Measured properties

| compound | volume of the conventional unit cell, experimental |
|---|---|
| DyFe4Ge2 (P42/mnm, 14 atoms per cell, polycrystal, 295 K, powder X-ray diffraction) | 206.2 Å³, or 14.73 Å³ per atom |
| C20H22N2O (P1, Z = 1, 296 K, diffraction) | 435.7 Å³, or 9.68 Å³ per atom |
| Ca3Si2O7 (Ima2, Z = 8, diffraction) | 1281 Å³, or 13.35 Å³ per atom |
| Ca5Zr3F22 (P21212, 60 atoms per cell, 296 K, diffraction) | 732.4 Å³, or 12.21 Å³ per atom |
| ThB4 (P4/mbm, Z = 4, diffraction) | 216.5 Å³, or 10.83 Å³ per atom |
| LuRhIn (Pnma, Z = 4, X-ray diffraction) | 241.9 Å³, or 20.16 Å³ per atom |
| Pb5(VO4)3Cl (vanadinite, P63/m, Z = 2) | 679.2 Å³, or 16.17 Å³ per atom |
| Rb4SnS4 (P-43n, 72 atoms per cell, 294 K, diffraction) | 2434 Å³, or 33.81 Å³ per atom |
| Hf2SC (MAX phase, P63/mmc, 8 atoms per cell) | 117.2 Å³, or 14.65 Å³ per atom |
| BaTiO3 (perovskite, Pm-3m, 5 atoms per cell) | 64.57 Å³, or 12.91 Å³ per atom |
| H5C4IN2O (P-1, 26 atoms per cell, 296 K, diffraction) | 323 Å³, or 12.42 Å³ per atom |
| MgCO3 (magnesite, R-3c, hexagonal axes, Z = 6, 298 K, X-ray powder diffraction) | 279.7 Å³, or 9.32 Å³ per atom |
| Nb2GeC (P63/mmc, Z = 2, 293 K, powder XRD) | 113.9 Å³, or 14.24 Å³ per atom |
| Na2MnH4Se2O10 (P21/c, 38 atoms per cell, diffraction) | 432.3 Å³, or 11.38 Å³ per atom |
| YFe5 (P6/mmm, 6 atoms per cell, diffraction) | 83.39 Å³, or 13.90 Å³ per atom |
| Au4Ti (tI10, I4/m, 10 atoms per cell) | 168.3 Å³, or 16.83 Å³ per atom |